Computed values

crystal & symmetry & case & functional & result & expt. \\
\hline
Ga1 Sc1 & No. 65 & - & DFT (r2SCAN) & plasma frequency 3.52 eV; Fermi velocity v$_F$ (rms) 4.46 ×10⁵ m/s; ρ$_0$ × λ 20.3 ×10⁻¹⁶ Ω m²; ω$_p$,min 3.19 eV; ħω_p (max) 4.02 eV; electrical resistivity times electron mean free path (ρ·λ) for transport along the best axis 16.9 ×10⁻¹⁶ Ω m² & - \\
Mn1 Ta1 & No. 166 & - & DFT (r2SCAN) & cell volume per atom 15.1 Å3/atom & - \\
Cr3 K1 Se3 & No. 176 & - & DFT (r2SCAN) & vib. free energy (50 K) 29 meV atom⁻¹; vib. free energy (100 K) 24 meV atom⁻¹; vib. free energy (200 K) 3 meV atom⁻¹; vib. free energy (298 K) -28 meV atom⁻¹; vib. free energy (600 K) -169 meV atom⁻¹; vib. free energy (1000 K) -414 meV atom⁻¹ & - \\
bismuth oxysulphide (Bi$_2$O$_2$S) & No. 139 & - & HSE06+SOC & S$_{undoped}$(900 K) with DOS scattering -625 uV/K & - \\
β-zirconium monosilicide & No. 63 & p-type transport & HSE06+SOC & S at carrier concentration 1e+18 cm⁻³ and T = 600 K -21 uV/K; S at carrier concentration 1e+19 cm⁻³ and T = 600 K -21 uV/K; S at carrier concentration 1e+20 cm⁻³ and T = 600 K -21 uV/K; S at carrier concentration 1e+21 cm⁻³ and T = 600 K -21 uV/K & - \\
Au6 Ge1 Zn8 & No. 148 & - & DFT (r2SCAN) & Bader volume averaged over Au sites 22.2 Å3; Bader volume averaged over Zn sites 13.8 Å3; Bader volume averaged over Ge sites 16.4 Å3 & - \\
Ba5 P8 & No. 12 & - & r2SCAN+rVV10 & second-order elastic constant C$_{11}$ 73.4 GPa; second-order elastic constant C$_{12}$ 28.4 GPa; second-order elastic constant C$_{13}$ 28.0 GPa; second-order elastic constant C$_{22}$ 77.7 GPa; second-order elastic constant C$_{23}$ 25.4 GPa; second-order elastic constant C$_{33}$ 74.2 GPa & - \\
Cd3 Cs4 F12 Rb1 & No. 229 & - & DFT (r2SCAN) & enthalpy of formation -2.63 eV per atom & - \\
Cd1 S2 Sn1 & No. 26 & at the lattice parameters of PbSnS$_2$ & rVV10 & ⟨d$_{NN}$⟩ 2.619 angstrom; Cd-site bond length averaged over the 3 nearest neighbours 2.595 angstrom & - \\
LaScB2O6 & R-3 & Ba substituting for La, 1 in 4 & MACE-MPA-0 (machine-learned potential) & substitution energy E$_{sub}$ 2.73 eV & - \\
Ge4 Sn2 Te7 & No. 166 & In$_{\mathrm{Ge}}$ center (site 2 of 2), site fraction 1/16 & r2SCAN+rVV10 & near-Fermi-level density of states (DOS, window half-width ≈ 0.4 eV) 0.397 states/eV per atom & - \\
Hf4 In5 Zn2 & No. 10 & - & DFT (r2SCAN) & K$_0$ 103 GPa & - \\
La1 Mg3 Pt3 Y2 & No. 38 & - & DFT (r2SCAN) & volume-normalised absorption cross-section of a small spherical particle in water over 400–700 nm 23 μm²/μm³; volume-normalised absorption cross-section of a small spherical particle in water over 700–1350 nm 6.5 μm²/μm³ & - \\
Cs2AgSbSe4 & Fddd & - & r2SCAN+rVV10 & calculated bandgap energy 1.20 eV & - \\
2H-WTe2 & P63/mmc & Ce substituting for W, 1 in 8 & hybrid DFT (HSE06) & calculated largest gap near E$_F$ 0.218 eV; calculated occupied-unoccupied gap 0.000 eV & WTe2 (1T' monolayer, Pmn21): band gap 0.06 eV (monolayer, film, ARPES) \\
Pt6 Se1 & No. 166 & - & SevenNet-0 (machine-learned potential) & cell volume per atom 16.5 Å3/atom & - \\